Calculated properties

With PBEsol+DMFT, we obtain for Au$_2$Nb in P6/mmm (at 12 GPa) a Sommerfeld coefficient of 2.259 mJ/(mol K²).
Calculations on VZr2Se2S4 in C2/m with PBEsol+DMFT yield a Sommerfeld coefficient of 45.216 mJ/(mol K²).
With PBEsol+DMFT, we obtain for NiFe$_3$ in P6$_3$/mmc (at 8 GPa) a Sommerfeld coefficient of 39.344 mJ/(mol K²).
With PBEsol+DMFT, we obtain for AgNiCo$_8$ in P3m1 (+1% biaxial strain in the (11-20) plane) a Sommerfeld coefficient of 149.8 mJ/(mol K²).
With PBEsol+DMFT, we obtain for B20-type MnGe (at 15 GPa) a Sommerfeld coefficient of 16.186 mJ/(mol K²). In experiments on MnGe (P213) at ambient pressure, the Sommerfeld coefficient is 16 mJ/(mol K²).
Calculations on PdScP in P$\bar{6}$2m with PBEsol+DMFT yield a Sommerfeld coefficient of 0.894 mJ/(mol K²).
With PBEsol+DMFT, we obtain for Sn$_2$Ni$_2$ScLa in P$\bar{3}$m1 a Sommerfeld coefficient of 7.590 mJ/(mol K²).
Calculations on the (110) surface of CrScO$_4$ in I4$_1$/amd (4.8 Å film) with PBEsol+DMFT yield a Sommerfeld coefficient of 35.724 mJ/(mol K²).
Calculations on Pb$_2$SnZn$_3$Co$_6$ in Immm with PBEsol+DMFT yield a Sommerfeld coefficient of 52.50 mJ/(mol K²).
Calculations on Pt$_2$Ru in Immm with PBEsol+DMFT yield a Sommerfeld coefficient of 13.668 mJ/(mol K²).
With PBEsol+DMFT, we obtain for the (001) surface of orthorhombic NiYO$_3$ perovskite (10.3 Å film) a Sommerfeld coefficient of 30.815 mJ/(mol K²).
Calculations on NiFeCo$_2$Zr$_2$ in C2/m (on the lattice of Zr2Co2NiPd) with PBEsol+DMFT yield a Sommerfeld coefficient of 34.140 mJ/(mol K²).
With PBEsol+DMFT, we obtain for Cu$_3$BaO$_4$ in Cmmm (+1% biaxial strain in the (010) plane) a Sommerfeld coefficient of 24.200 mJ/(mol K²).
With PBEsol+DMFT, we obtain for the Ru-Ir-Rh-Co compound Ru₄IrRhCo₈ in Pm a Sommerfeld coefficient of 109.65 mJ/(mol K²).
With PBEsol+DMFT, we obtain for TiV$_2$Si$_2$C$_5$ in P3m1 (+0.5% biaxial strain in the (0001) plane) a Sommerfeld coefficient of 12.73 mJ/(mol K²).
With PBEsol+DMFT, we obtain for Ni$_2$TaB$_4$ in Immm (at 3 GPa) a Sommerfeld coefficient of 6.783 mJ/(mol K²).
Calculations on Ir$_3$CoW$_2$ in R$\bar{3}$m (on the lattice of Nb2CoIr3) with PBEsol+DMFT yield a Sommerfeld coefficient of 32.886 mJ/(mol K²).
With PBEsol+DMFT, we obtain for NiCoZrHf in Amm2 a Sommerfeld coefficient of 8.308 mJ/(mol K²).
Calculations on CsVS2 in C2/c with PBEsol+DMFT yield a Sommerfeld coefficient of 29.456 mJ/(mol K²).
Calculations on Ag$_3$RuY$_4$ in P4/mmm with PBEsol+DMFT yield a Sommerfeld coefficient of 13.400 mJ/(mol K²).
Calculations on Sn$_3$Nb$_4$Sc$_4$Ge in I4mm with PBEsol+DMFT yield a Sommerfeld coefficient of 35.10 mJ/(mol K²).
With PBEsol+DMFT, we obtain for Pt$_4$Cr in P$\bar{1}$ (-3.6% biaxial strain in the (100) plane, other dimensions held) a Sommerfeld coefficient of 19.070 mJ/(mol K²).
With PBEsol+DMFT, we obtain for PtRhGe in F$\bar{4}$3m a Sommerfeld coefficient of 2.637 mJ/(mol K²).
Calculations on GaFe$_2$Zr in Fm$\bar{3}$m with PBEsol+DMFT yield a Sommerfeld coefficient of 38.512 mJ/(mol K²).
With PBEsol+DMFT, we obtain for InRu$_2$Ti in Fm$\bar{3}$m a Sommerfeld coefficient of 11.104 mJ/(mol K²).
With PBEsol+DMFT, we obtain for Ta$_3$TiSi$_2$ in Fmm2 (+1% biaxial strain in the (001) plane) a Sommerfeld coefficient of 9.534 mJ/(mol K²).
Calculations on Ti3Se in Pm-3n with PBEsol+DMFT yield a Sommerfeld coefficient of 17.216 mJ/(mol K²).
With PBEsol+DMFT, we obtain for LiNiYSi$_2$ in I$\bar{4}$m2 a Sommerfeld coefficient of 5.070 mJ/(mol K²).
With PBEsol+DMFT, we obtain for Cr$_3$Si in Pm$\bar{3}$n (+1% biaxial strain in the (001) plane) a Sommerfeld coefficient of 8.188 mJ/(mol K²).
With PBEsol+DMFT, we obtain for Co$_4$AgNb in F$\bar{4}$3m a Sommerfeld coefficient of 44.556 mJ/(mol K²).
Calculations on CoCr$_2$Ge in F$\bar{4}$3m with PBEsol+DMFT yield a Sommerfeld coefficient of 32.872 mJ/(mol K²).
Calculations on Bi$_2$FeTa$_6$ in P$\bar{6}$2m with PBEsol+DMFT yield a Sommerfeld coefficient of 13.464 mJ/(mol K²).